Calculated properties

r2SCAN predicts that β-RbSiH3 has a constant-volume heat capacity at 50 K of 29.5 J/(mol K), a constant-volume heat capacity at 100 K of 46.5 J/(mol K), a constant-volume heat capacity at 200 K of 63.5 J/(mol K), a constant-volume heat capacity at 298 K of 73.5 J/(mol K), a constant-volume heat capacity at 600 K of 94.5 J/(mol K) and a constant-volume heat capacity at 1000 K of 109.0 J/(mol K).
r2SCAN gives NiIn with Zn substituted for 2 of the 12 Ni atoms and Sb for 1 of the 12 In atoms an excess volume relative to the pure elements of -7.49 %, a formation energy of -0.210 eV/atom and an E_hull (compound itself excluded from the hull) of 0.020 eV/atom.
r²SCAN, harmonic gives chalcopyrite LiInSe2 an upper-to-lower edge frequency ratio of the lowest phonon band gap (r2SCAN, 1 if no gap) of 1.27, a zero-point energy E_ZP from r2SCAN phonons of 33.1 meV/atom and a vibrational contribution to the entropy at 298 K using the r²SCAN functional of 141.2 J/(mol K). Experimentally, LiInSe2 (Pna21) has a standard entropy of 146.6 J/(mol K) (298.15 K, adiabatic calorimetry).
PBEsol+DMFT predicts that LaNi2P2 (I4/mmm, #139) (at a pressure of 6 GPa) has an electronic specific heat coefficient C_el/T of 4.585 mJ/(mol K²). In experiments on LaNi2P2 (I4/mmm), the Sommerfeld coefficient is 7.4 mJ/(mol K²) (at low temperatures, from the heat capacity, on a polycrystal).
r2SCAN gives RbAg2F6 (P4/mmm, #123) a ΔE_hull of 34 meV/atom, a cohesive energy (E_coh) of 3.00 eV/atom, a density of states at the Fermi level of 0.28 per eV per atom, a bare linear specific-heat coefficient γ_b of 6.03 mJ/(mol K²) and a ρ of 4.59 g/cm^3.
r²SCAN+U predicts that EuGe2VO7 (C2) has a ΔE_hull of 64 meV/atom, a density of states at the Fermi level of 0.29 per eV per atom, a bare linear specific-heat coefficient γ_b of 7.5 mJ/(mol K²) and a ρ of 5.50 g/cm^3.
PBEsol+DMFT predicts that Hf2TaMn3 (R-3m, #166) has an electronic specific heat coefficient C_el/T of 48.828 mJ/(mol K²).
r2SCAN predicts that ErIr3B2 (P6/mmm, #191) (remark: 4f levels left out) has a ΔE_hull of 5 meV/atom, a density of states at the Fermi level of 0.28 per eV per atom, a bare linear specific-heat coefficient γ_b of 3.90 mJ/(mol K²), a ρ of 16.01 g/cm^3 and a formation energy with SOC of -0.751 eV/atom. As measured, ErIr3B2 (C2/m) has a density of 16.16 g/cm³ (calculated from unit cell, X-ray diffraction).
PET-MAD, by thermodynamic integration gives Ta3S2 (Aem2, #39) a melting temperature from a universal interatomic potential of 1936 K, a ΔH_fus (uMLIP) of 123.5 kJ/mol and a volume change on fusion calculated with a universal interatomic potential of 4.2 %.
r2SCAN gives Ca2ZnSnO5 (Cmc21, #36) a constant-volume heat capacity at 50 K of 25.2 J/(mol K), a constant-volume heat capacity at 100 K of 73.8 J/(mol K), a constant-volume heat capacity at 200 K of 145.8 J/(mol K), a constant-volume heat capacity at 298 K of 180.0 J/(mol K), a constant-volume heat capacity at 600 K of 211.5 J/(mol K) and a constant-volume heat capacity at 1000 K of 219.6 J/(mol K).
PBEsol+DMFT predicts that InRhTe2 (R-3m, #166) has an electronic specific heat coefficient C_el/T of 5.188 mJ/(mol K²).
r2SCAN gives Y2Mg2Zn15 (R-3m) a ΔE_hull of 12 meV/atom, a cohesive energy (E_coh) of 2.04 eV/atom, a density of states at the Fermi level of 0.23 per eV per atom, a bare linear specific-heat coefficient γ_b of 10.5 mJ/(mol K²) and a ρ of 6.58 g/cm^3.